Simulation summary

[r2SCAN meta-GGA] Yb3Cu6Sn5 (space group Immm): states at the Fermi level per eV per atom of its element (Yb 5d) = 0.43, states at the Fermi level per eV per atom of its element (Yb 4f) = 1.55, states at the Fermi level per eV per atom of its element (Cu 3d) = 0.10, states at the Fermi level per eV per atom of its element (Sn 5s) = 0.036, states at the Fermi level per eV per atom of its element (Sn 5p) = 0.40
[HSE06 hybrid DFT] MgHgS2 (space group R-3m): computed smallest direct gap = 3.091 eV, hole mass (harmonic mean over directions) = 0.938 m_e
[r2SCAN meta-GGA] CaPdAg (space group Imma): states at the Fermi level = 0.31 per eV per atom
[r2SCAN+rVV10 with HSE06 band edges] cubic LaH2(111) contact on trigonal Pd3P2S8(0001) (remark: this method failed a lab check: a barrier's change between two metals on one substrate): electron barrier = 0.53 eV, hole barrier = 1.99 eV
[r2SCAN meta-GGA] SmBiO3 (space group C2/m): nearest neighbours (Bi–O) = 2.17 Å, nearest neighbours (Sm–O) = 2.36 Å
[r2SCAN meta-GGA] Sc5Ru6Sb (space group Immm), 99Ru Mössbauer spectrum: mean isomer shift against Ru metal = -0.30 mm/s
[MACE-MPA-0 (machine-learned potential)] CuGeF4 (space group C2/c), at 9 gigapascals: volume = 12.0 Å³/atom
[HSE06 hybrid DFT] CrTa2O6 (space group C2/m): computed least direct gap = 2.90 eV, computed band gap with spin-orbit coupling = 2.83 eV
[r2SCAN0] BaMn2As2 (space group I4/mmm), at the r²SCAN equilibrium geometry: computed band gap = 1.89 eV [experimental value: band gap = 0.86 eV (single crystal, infrared transmission)]
[MACE-MPA-0 (machine-learned potential)] Ti4CO3 (space group Pm-3m): shear modulus (Hill average) = 109.1 GPa, Young's modulus (Hill average) = 284.4 GPa, highest zone-centre vibration of the computed cell = 410.7 cm⁻¹, Poisson's ratio (Hill average) = 0.303, longitudinal speed of sound in a polycrystal = 8.525 km/s, transverse speed of sound in a polycrystal = 4.532 km/s
[r2SCAN meta-GGA] MgMnCo2C (space group P4/mmm): colour CIELAB (L*) = 74, colour CIELAB (a*) = 1, colour CIELAB (b*) = 4, colour CIELAB (C*) = 4
[r2SCAN+rVV10] Ba2SrSiO (space group P4/mmm): interband ε2 (3 eV) = 8.3, interband ε2 (5 eV) = 5.5